First-principles data

Y2ZrO4S (R-3m) / HSE06 / calculated smallest valence-to-conduction band separation at the same k-point: 4.74 eV
elpasolite CLLB / r2SCAN / calculated smallest valence-to-conduction band separation at the same k-point: 4.38 eV
α-lithium gallate / HSE06 / calculated smallest valence-to-conduction band separation at the same k-point: 6.15 eV / crystallographic density Dx: 5.13 g/cm3 / E_hull (compound itself excluded from the hull): 62 meV atom⁻¹ [observed: LiGaO2 (Pna21): band gap 5.6 eV (powder, optical band gap); LiGaO2 (orthorhombic, class 2mm, Pna21): density 4.19 g/cm³]
Li2PtI6 (R-3) / HSE06 / calculated smallest valence-to-conduction band separation at the same k-point: 2.03 eV
LiBiTe2 (P3m1) / HSE06 / calculated smallest valence-to-conduction band separation at the same k-point: 1.99 eV
zirconium triiodide (ZrI3) (P-62m) / HSE06 / calculated smallest valence-to-conduction band separation at the same k-point: 1.14 eV / crystallographic density Dx: 4.23 g/cm3 [observed: ZrI3 (hexagonal, P63/mcm): density 5.18 g/cm³]
Cs2SrMgBr6 (P-3m1) / HSE06 / calculated smallest valence-to-conduction band separation at the same k-point: 5.25 eV
Ca2CuZn2P3 (P63/mmc) / HSEsol / calculated smallest valence-to-conduction band separation at the same k-point: 1.25 eV / crystallographic density Dx: 4.14 g/cm3 / E_hull (compound itself excluded from the hull): -1 meV atom⁻¹
ZrTiN2Cl2 (P21/m) / HSE06 / calculated smallest valence-to-conduction band separation at the same k-point: 2.18 eV
Na4Zr3S14 (C2/c) / HSE06 / calculated smallest valence-to-conduction band separation at the same k-point: 2.43 eV
Mn(OH)Br (P63mc) / r2SCAN+rVV10 / calculated smallest valence-to-conduction band separation at the same k-point: 2.84 eV
Ba2LaAsO6 (Fm-3m) / HSE06 / calculated smallest valence-to-conduction band separation at the same k-point: 5.70 eV